Compound  Symmetry  Case  measured  Method  Remark  Result
AsCrGaO6  P42nm, No. 102  -  -  r2SCAN+U  -  opposite-spin valence band edge below the VBM 0.24 eV; conduction band edge splitting ΔEc between spin channels 1.90 eV
ZrPdAs  P31m  -  -  revTPSS  doubtful: the average over energy may be far from the value at the Fermi level itself, and can even change the other way  electronic density of states near the Fermi level (within about 0.4 eV) 0.588 states/eV per atom
FeMnSi  P-3m1, No. 164  -  -  DFT (r2SCAN)  -  magnetic moment per atom 0.00 μB/atom
IrLa5S4  I4/m, No. 87  -  -  r2SCAN+rVV10  -  enthalpy of formation -2.10 eV per atom
TiVNO7  Pna21  -  -  r2SCAN+rVV10  -  V/N 12.3 Å^3/atom
Hf2CBi2  R-3m  -  -  r2SCAN+rVV10  -  maximum ρλ over the transport axes 100 ×10⁻¹⁶ Ω m²
MgMoO6Po  P21212, No. 18  -  -  hybrid DFT (HSE06)  -  calculated energy band gap 4.17 eV
AuRuSc2  P42/mmc, No. 131  -  -  PET-OMAD-S (machine-learned potential)  -  arithmetic mean of the Voigt and Reuss shear moduli 51.71 GPa; modulus of elasticity (Hill average) 136.7 GPa; highest phonon frequency at q = 0 for the cell used in the calculation 307.2 cm-1; ΔE vs. Fm-3m order -39.13 meV/atom; Poisson's ratio (Hill) 0.322; longitudinal wave speed cL in a polycrystal 4.593 km/s
Br8In2SrU  P-1, No. 2  -  -  r2SCAN+U shifted to the HSE06 gap  -  long-wavelength limit of the optical refractive index n∞ 1.90; clamped-ion dielectric permittivity ε(∞) 3.62; refractive index at a wavelength of 589 nm 2.02; long-wavelength Δn 0.104; birefringence Δn at 589 nm 0.222; direct absorption onset at α = 1 μm⁻¹ 2.20 eV
ordered CuIn0.5Al0.5O2  C2/m, No. 12  -  -  DFT (LDA)  -  V/N 11.5 Å^3/atom
Na2PbSe2  P-3m1, No. 164  -  -  DFT (PBEsol)  -  effective mass of electrons 0.27 m_e
AsB4P2Sb  Pm, No. 6  +3% shear strain between [010] and [001]  -  DFT (r2SCAN)  -  hole eff. mass (directional harmonic avg.) 0.319 m_e; strain energy Es 4.217 meV/atom; shearing stress (τ) 3.304 GPa
Ca2Rh4ZnSn3  P-4m2  -  -  DFT (r2SCAN)  -  V/N 20.5 Å^3/atom
KO8RhS2  C2/m, No. 12  -  -  DFT (r2SCAN)  -  energy above hull (E_hull) 0.0 meV/atom; atomization energy per atom 4.40 eV per atom; crystallographic density Dx 3.43 g cm⁻³
CsHgI6Sc  C2, No. 5  -  -  r2SCAN+rVV10  -  V/N 46.0 Å^3/atom
zircon-type yttrium chromate(V)  -  -  volume = 13.17 Å³/atom (diffraction)  DFT (r2SCAN)  -  V/N 13.2 Å^3/atom